Calculated properties

B6As [R-3m], holes; HSE06 with spin–orbit coupling; absolute Seebeck coefficient S(T = 900 K) at doping level N = 1e+18 cm⁻³ 719 uV/K; absolute Seebeck coefficient S(T = 900 K) at doping level N = 1e+19 cm⁻³ 523 uV/K; absolute Seebeck coefficient S(T = 900 K) at doping level N = 1e+20 cm⁻³ 343 uV/K; absolute Seebeck coefficient S(T = 900 K) at doping level N = 1e+21 cm⁻³ 209 uV/K
tetragonal Ir₂Si₃ [P-4c2, No. 116]; GGA-PBEsol; electronic DOS in a window of about ±0.4 eV centered on the Fermi energy 0.498 states/eV per atom
Ni5Ir [C2/m]; r²SCAN; computed energy gap 0.00 eV
tetragonal Pt₂AuAg₃ [P4/mmm, No. 123], under 3 GPa; HSE; computed energy gap 0.00 eV
β-MnB; HSE06+D3; a 5.769 Å; b 2.920 Å; c-axis lattice parameter 4.231 Å [expt.: a = 5.539, b = 2.962, c = 4.127 Å (single crystal, 295 K, single-crystal X-ray diffraction, on the paper's own axes)]
Nb2VRh [P4/mmm]; optPBE-vdW; min. optical phonon freq. at Γ (imag. as negative) 117.6 cm-1
Nb6NiGa2 [P-62m]; r²SCAN; resistivity–mean free path product along the worst axis 32.4 ×10⁻¹⁶ Ω m²
CaC2 [I4/mmm], +3% biaxial strain in the (001) plane; mBJ (remark: doubtful); directionally averaged hole effective mass (harmonic mean) 1.193 m_e
cubic Dy₃Au₃Sb₄ [I-43d, No. 220], absolute temperature 600 K; r²SCAN; median mean free path of heat-carrying phonons 18 nm; median group speed of heat-conducting phonon modes 1.8 km/s; median relaxation time of heat-carrying phonons 11 ps
triclinic C₁₄H₁₂BrNO [P-1, No. 2]; r2SCAN+rVV10; energy above the convex hull 232 meV per atom; crystal binding energy relative to isolated atoms 5.07 eV/atom; density 1.71 g/cm^3
NdCuS2 [P21/c], Nd vacancy; r2SCAN with HSE06 band edges; E_ZPL (electron capture, initial charge -1) 1.18 eV; classical barrier for electron capture by multiphonon emission at a center of charge -1 0.09 eV
rhombohedral Al₂HfVN₄ [R3m, No. 160]; GGA-PBEsol; electronic DOS in a window of about ±0.2 eV centered on the Fermi energy 0.217 states/eV per atom
Ti2PdPt3 [Cmmm]; r²SCAN; computed band gap with SOC 0.00 eV
HoZn3 [Pnma]; r²SCAN; elastic tensor component C11 114 GPa; elastic tensor component C12 61.4 GPa; elastic tensor component C13 65.9 GPa; elastic tensor component C22 155 GPa; elastic tensor component C23 46.4 GPa; elastic tensor component C33 140 GPa
In2Al5P3As4 [R3m]; GGA-PBEsol; cell volume per atom 23.2 Å³/atom
hexagonal IrCu₃(10-10) surface [P6₃/mmc, No. 194], 9.0 Å thin film; optB88-vdW; electronic DOS in a window of about ±0.2 eV centered on the Fermi energy 0.913 states/eV per atom
monoclinic Mn₃AlAs₃ [Cm, No. 8]; r2SCAN+rVV10 (remark: the magnetic order is undecided); site magnetic moment (max.) 4.05 Bohr magnetons; saturation magnetization 0.14 T; abs((N_↑ − N_↓)/(N_↑ + N_↓)) at EF 30 %; min(E_non-FM) − EFM -93 meV per magnetic atom
Mg2FeSbO6 [R3]; r2SCAN+U; occupation n_3d per Fe atom 5.6; occupied Fe 3d band center relative to the valence band maximum -5.49 eV; occupation n_5s per Sb atom 0.7; occupied Sb 5s band center relative to the valence band maximum -7.93 eV; occupation n_5p per Sb atom 1.1; occupied Sb 5p band center relative to the valence band maximum -4.51 eV
orthorhombic Ba₂AuSi [Cmcm, No. 63]; r²SCAN; ΔEf -0.59 eV/atom
a-Sc₀.₇Hf₀.₃O₁.₆₅ gate dielectric on GaN; r2SCAN with hybrid band edges (remark: a learned potential made the glass); valence band lineup (GaN measured from Sc₀.₇Hf₀.₃O₁.₆₅) 1.194 eV
orthorhombic MgScZrN₃ [Cmcm, No. 63]; HSE; computed energy gap 1.27 eV
trigonal Hf₃IrCu₂ [P-3m1, No. 164]; r²SCAN; Re εr at 633 nm wavelength -7.9; imaginary permittivity ε″ at 633 nm 17
orthorhombic La₂AuInSe₅ [Cmc2₁, No. 36]; HSE; computed direct band gap 1.53 eV; computed band gap with SOC 1.45 eV; computed SOC-corrected minimum direct gap 1.45 eV
trigonal Ru₇Rh₂Ni [P3m1, No. 156], biaxially strained by -3% in the (0001) plane; HISS; cell volume per atom 12.3 Å³/atom